compound	symmetry	case	theory	remark	result	experiment
La2NS	P63/mmc	-	r2SCAN+rVV10	-	formation energy from the elements -2.00 eV per atom	-
(010)-oriented AgMo surface	P21/m	slab thickness = 10.2 Å	MACE-MPA-0 (machine-learned potential)	-	surface energy per unit area 1.58 J/m2	-
ordered GaSe0.5S0.5	P3m1	ultrathin sheet, 1 monolayer	PBE+D3(BJ)	-	cleavage energy 0.29 J/m2	-
Sr3O5	Cm	-	DFT-r2SCAN	-	net spin moment 0.00 μB/atom	-
AlBa2LiSi2	Pmm2	-	DFT-r2SCAN	-	mean atomic volume 28.4 Å3/atom	-
Mo2PbO7	Cmc21	-	DFT-r2SCAN	-	calculated density 6.48 g/cm3; energy relative to competing phases 138 meV atom⁻¹; crystal binding energy relative to isolated atoms 5.27 eV per atom	-
Co2O3	C2/m	-	r2SCAN+U	-	maximum local moment m_max 2.68 μ_B; μ_0M_s 0.00 T; E(lowest non-FM order) − E(FM) -82 meV per magnetic atom	-
Sn2PbBaO6	P4/mmm	uniaxial strain ∥ [110]: +1.6%, transverse dimensions constant	PW91	-	calculated band gap 0.64 eV	-
ordered Hf0.25Ti0.75O2	Cm	point defect Nb_Ti (site 1 of 3), 1 out of 9	DFT-r2SCAN	-	energy of substitution 1.43 eV	-
W3Ti	Immm	-	DFT-r2SCAN	-	net spin moment 0.00 μB/atom	-
Th3As4	I-43d	-	DFT-r2SCAN	-	mean atomic volume 25.2 Å3/atom	-
Cu2Nd2O5	Pbam	-	DFT-r2SCAN	-	mean atomic volume 12.0 Å3/atom	-
AlGeTe	R-3m	-	r2SCAN+rVV10	-	calculated offset of the lowest direct gap above the band gap Eg in a free-standing single layer 0.00 eV; single-layer E_vac − E_VBM (E_vac − EF for a metal) 5.02 eV; vacuum level difference across the freestanding monolayer 0.00 eV; calculated bulk-to-monolayer band-gap widening 0.57 eV; areal magnetization of an isolated monolayer 0 μB per nm²	-
AlGa2Zr	Fm-3m	-	SevenNet-l3i5 (machine-learned potential)	without LO-TO splitting	top zone-centre optical mode 149 cm⁻¹	-
Ru2CsB2	I4/mmm	-	DFT-r2SCAN	the magnetic order is undecided	maximum local moment m_max 0.28 μ_B; μ_0M_s 0.06 T; spin polarization ratio at the Fermi energy (absolute value) 1 %; E(lowest non-FM order) − E(FM) 0.0 meV per magnetic atom	-
Cd6S5Te	P3m1	-	DFT-PBEsol	doubtful	GH 13.11 GPa; Hill Young's modulus EH 36.51 GPa; elastic stiffness constant C11 73.84 GPa; elastic stiffness constant C12 55.62 GPa; elastic stiffness constant C13 40.48 GPa; elastic stiffness constant C33 90.82 GPa	-
RhPd3	Pm-3m	-	SevenNet-l3i5 (machine-learned potential)	-	longitudinal acoustic velocity (polycrystalline average) 4.722 km/s; S-wave velocity of the polycrystalline material 2.281 km/s; Debye temperature from elastic wave velocities 308.4 K	-
Heusler SnPd2Yb	-	-	DFT-r2SCAN	-	mean atomic volume 18.9 Å3/atom	volume 17.60 Å³/atom (diffraction)
VCrLiCl6	Fdd2	-	DFT-PBE	-	calculated smallest valence-to-conduction band separation at the same k-point 0.36 eV	-
ScLaAs2	P4/mmm	-	DFT-PBEsol	-	mean atomic volume 24.6 Å3/atom	-
C	R-3m	ultrathin sheet, thickness of 3 layers	r2SCAN+rVV10	-	cleavage energy 0.37 J/m2	-
NiO2	Pnnm	-	DFT-r2SCAN	-	calculated band gap 0.00 eV	-
Ni4VAs2	P42/mnm	double counting: fixed, kelvin: 600	PBEsol+DMFT at 600 K with a fixed double counting	-	magnetic-ion contribution to the states at the poorer edge of the DMFT gap (0 if there is no gap or a wide band sets it) 0.0 %	-
Bi2Te3	R-3m	ultrathin sheet, thickness of 3 layers	PET-OMAD-S+D3(BJ) (machine-learned potential)	-	cleavage energy 0.71 J/m2	-